DFT results

Task: estimate the r2SCAN result for Al2SeO6 (P42/mnm) (temperature: 300, grain: 20).
Answer: lattice thermal conductivity along c at 300 K by the Boltzmann equation in r2SCAN 42.11 W/(m K)

Task: estimate the PBEsol result for scandium digermanide (Cmcm) (+2% (001) biaxial strain, out-of-plane dimension fixed).
Answer: lowest optical phonon at the zone centre (negative if imaginary) 79.21 cm⁻¹

Task: estimate the PBEsol result for NiAg₂CuIn₂ (P3m1).
Answer: volume 16.1 Å³ per atom

Task: estimate the r2SCAN+U result for Pb2MgNpO6 (C2/m).
Answer: volume 14.0 Å³ per atom

Task: estimate the PBEsol result for Sr₂FeTaO₆ (P4/mmm) (+3% (001) biaxial strain, out-of-plane dimension fixed).
Answer: theoretical band gap 0.00 eV
In experiments on Sr2FeTaO6 (alloy, Pnma), the band gap is 2.08 eV (nanostructure, diffuse reflectance).

Task: estimate the r2SCAN result for YSc₂PdO (P4/mmm).
Answer: volume 17.8 Å³ per atom

Task: estimate the r2SCAN with HSE06 band edges result for the Vac_Al defect in aluminium nitride (P4₂/mnm).
Answer: emission width at 300 K (electron capture at charge -2) 0.58 eV

Q: What does HISS give for Ga₃In₂As₄Sb (Cm)?
A: The electron effective mass is 0.06 electron masses.

Q: What does r2SCAN+rVV10 shifted to the HSE06 gap give for Na₄PmTb₃Te₈ (R3̄m)?
A: The refractive index at long wavelengths is 2.64, the electronic permittivity is 6.97, the refractive index at 589 nm is 3.01, the birefringence at long wavelengths is 0.179, the birefringence at 589 nm is 0.337 and the onset of direct absorption at 1 per μm is 2.77 eV.

Task: estimate the Meep, on r2SCAN result for ZrAu (Cmcm).
Answer: wire grid's extinction ratio at 365 nm 24.9 dB and wire grid's transmittance at 365 nm 65 %

Task: estimate the r2SCAN result for La₄Ga₂Ge₅ (P2/m).
Answer: permittivity at 633 nm (ε1) -0.27 and permittivity at 633 nm (ε2) 20

Task: estimate the HSE06 result for C₆H₁₀N₈O₅ (P1̄).
Answer: theoretical band gap 4.51 eV

Task: estimate the HSE06 result for ordered W₁.₅Mo₀.₅Ru (Cmmm).
Answer: theoretical band gap 0.00 eV

Task: estimate the r2SCAN result for Li₂InRhO₄ (P2/m).
Answer: nearest neighbours (Rh–O) 2.08 Å, nearest neighbours (Li–O) 2.12 Å and nearest neighbours (In–O) 2.16 Å

Task: estimate the r2SCAN+rVV10 result for Sr₂ZnTe₃ (Pnma).
Answer: electrons per atom (filled shells, Zn 3d) 10, band centre from the valence band top (filled shells, Zn 3d) -6.87 eV, electrons per atom (filled shells, Te 5s) 1.9, band centre from the valence band top (filled shells, Te 5s) -10.40 eV, electrons per atom (filled shells, Te 5p) 5.3 and band centre from the valence band top (filled shells, Te 5p) -1.76 eV

Q: What does r2SCAN+U give for K₂AgPu₃O₁₂ (R3̄m)?
A: The energy above hull is 131 meV/atom and the density is 6.41 g/cm³.